According to SevenNet-l3i5 (machine-learned potential), Nb₃Cr intermetallic (P6₃/mmc) (remark: without LO-TO splitting) has a highest phonon wavenumber at q = 0 (without LO–TO splitting) of 341 cm^-1.

According to DFT-r2SCAN, Au2ZnSiSe2S2 (C2) (remark: without LO-TO splitting) has a highest phonon wavenumber at q = 0 (without LO–TO splitting) of 509 cm^-1.

At the SevenNet-l3i5 (machine-learned potential) level, Fe₂RuZn₃ intermetallic (P4/mmm) (remark: doubtful: it relaxed to a cell whose proportions differ from the given one's by over 8%; without LO-TO splitting) shows a highest phonon wavenumber at q = 0 (without LO–TO splitting) of 248 cm^-1.

According to r²SCAN+rVV10, YCu2ScTe4 (P2/m) (remark: without LO-TO splitting) has a highest phonon wavenumber at q = 0 (without LO–TO splitting) of 226 cm^-1.

At the MACE-MPA-0 (machine-learned potential) level, sodium lanthanum niobium oxide (NaLaNb₂O₆) (P4/mmm) (remark: without LO-TO splitting) shows a highest phonon wavenumber at q = 0 (without LO–TO splitting) of 566 cm^-1.

At the DFT-r2SCAN level, L10 VPt (-2% uniaxial deformation along [001]) (remark: without LO-TO splitting) shows a highest phonon wavenumber at q = 0 (without LO–TO splitting) of 244 cm^-1.

According to rVV10, Sn3S2Se2Te2 (P3m1) (on the lattice of Pt3S2Se2Te2) (remark: without LO-TO splitting) has a highest phonon wavenumber at q = 0 (without LO–TO splitting) of 271 cm^-1.

At the DFT-HSE06 level, VNb₂ intermetallic (I4/mmm) (remark: without LO-TO splitting) shows a highest phonon wavenumber at q = 0 (without LO–TO splitting) of 204 cm^-1.

At the DFT-r2SCAN level, RuNi₃Al₄ intermetallic (P4/mmm) (remark: without LO-TO splitting) shows a highest phonon wavenumber at q = 0 (without LO–TO splitting) of 429 cm^-1.

At the DFT-PBEsol level, tin telluride (Pnma) (remark: without LO-TO splitting) shows a highest phonon wavenumber at q = 0 (without LO–TO splitting) of 136 cm^-1.

At the DFT-r2SCAN level, magnesium mercury beryllium sulfide (Mg₂HgBe₂S₅) (I4̄m2) (at 1.5 GPa) (remark: without LO-TO splitting) shows a highest phonon wavenumber at q = 0 (without LO–TO splitting) of 580 cm^-1.

According to MACE-MPA-0 (machine-learned potential), cadmium tin telluride (Cd₄SnTe₅) (I4/mmm) (remark: without LO-TO splitting) has a highest phonon wavenumber at q = 0 (without LO–TO splitting) of 99 cm^-1.

At the DFT-PBEsol level, AuAl (Pm-3m) (remark: without LO-TO splitting) shows a highest phonon wavenumber at q = 0 (without LO–TO splitting) of 161 cm^-1.

At the r²SCAN+U level, trivanadium pentoxide (P1̄) (remark: without LO-TO splitting) shows a highest phonon wavenumber at q = 0 (without LO–TO splitting) of 713 cm^-1.

According to DFT-r2SCAN, Na₃InI₂Cl₄ (P1̄) ((001) in-plane biaxial strain of +3%) (remark: without LO-TO splitting) has a highest phonon wavenumber at q = 0 (without LO–TO splitting) of 217 cm^-1.

According to DFT-HSE06, WNi2 (Immm) (remark: without LO-TO splitting) has a highest phonon wavenumber at q = 0 (without LO–TO splitting) of 273 cm^-1.

At the PET-OMat-S (machine-learned potential) level, Mn2P (P63/mmc) (remark: without LO-TO splitting) shows a highest phonon wavenumber at q = 0 (without LO–TO splitting) of 414 cm^-1.

According to r²SCANh, ZnSc₂O₄ spinel (remark: without LO-TO splitting) has a highest phonon wavenumber at q = 0 (without LO–TO splitting) of 643 cm^-1.

According to DFT-PBEsol, Ga2AlBP4 (R3m) (on the lattice of Ga2AlBAs4) (remark: without LO-TO splitting) has a highest phonon wavenumber at q = 0 (without LO–TO splitting) of 654 cm^-1.

According to r²SCAN+rVV10, ottemannite tin sesquisulfide (remark: without LO-TO splitting) has a highest phonon wavenumber at q = 0 (without LO–TO splitting) of 323 cm^-1.

According to DFT-PBEsol, Pb2CdS3 (Immm) (+1.5% biaxial strain in the (001) plane) (remark: without LO-TO splitting) has a highest phonon wavenumber at q = 0 (without LO–TO splitting) of 233 cm^-1.

According to DFT-PBEsol, Ga₂AlPAs₂ (Imm2) (remark: without LO-TO splitting) has a highest phonon wavenumber at q = 0 (without LO–TO splitting) of 414 cm^-1.

At the DFT-r2SCAN level, Ga7P2As2Sb3 (R3m) (remark: without LO-TO splitting) shows a highest phonon wavenumber at q = 0 (without LO–TO splitting) of 356 cm^-1.

According to DFT-r2SCAN, lanthanum aluminum carbide (La₃AlC) (Pm3̄m) (remark: has imaginary modes; without LO-TO splitting) has a highest phonon wavenumber at q = 0 (without LO–TO splitting) of 137 cm^-1.

According to DFT-PBEsol, ordered AlP₀.₅Sb₀.₅ (Pmc2₁) (at 4 GPa) (remark: without LO-TO splitting) has a highest phonon wavenumber at q = 0 (without LO–TO splitting) of 454 cm^-1.

At the PET-OMAD-S (machine-learned potential) level, Ba₄AlInSn₂Sb₂ (Pm) (remark: without LO-TO splitting) shows a highest phonon wavenumber at q = 0 (without LO–TO splitting) of 257 cm^-1.

According to r²SCAN+rVV10, rock-salt cadmium telluride (remark: has imaginary modes; without LO-TO splitting) has a highest phonon wavenumber at q = 0 (without LO–TO splitting) of 78 cm^-1. In experiments on CdTe (F-43m), the highest zone-centre phonon is 141 cm⁻¹ (Raman scattering).

According to PET-OMAD-S (machine-learned potential), PdAg₇ intermetallic (Fm3̄m) (remark: without LO-TO splitting) has a highest phonon wavenumber at q = 0 (without LO–TO splitting) of 187 cm^-1.

According to DFT-r2SCAN, rubidium calcium chloride (RbCa₂Cl₅) (Immm) (at 1.5 GPa) (remark: without LO-TO splitting) has a highest phonon wavenumber at q = 0 (without LO–TO splitting) of 277 cm^-1.

According to r²SCAN+rVV10, GeAs₄S₈ (F4̄3m) (remark: has imaginary modes; without LO-TO splitting) has a highest phonon wavenumber at q = 0 (without LO–TO splitting) of 375 cm^-1.

According to DFT-r2SCAN, Nb7Ni6 (R-3m) (remark: without LO-TO splitting) has a highest phonon wavenumber at q = 0 (without LO–TO splitting) of 322 cm^-1.

According to DFT-r2SCAN, NiAs-type ScTe (P63/mmc) (+1% uniaxial strain along [1-100]) (remark: without LO-TO splitting) has a highest phonon wavenumber at q = 0 (without LO–TO splitting) of 210 cm^-1.